Computed values

Mn1 Rb1 Te2 (I4̄m2); DFT-PBEsol (remark: doubtful); lattice constant c: 14.10 Å [experimental value: a = 4.539, c = 15.055 Å (single crystal, single-crystal X-ray diffraction)]
Bi1 Cs1 F6 Hg1 (P312); DFT-r2SCAN (remark: doubtful: two programs disagree under PBEsol); lattice constant c: 6.140 Å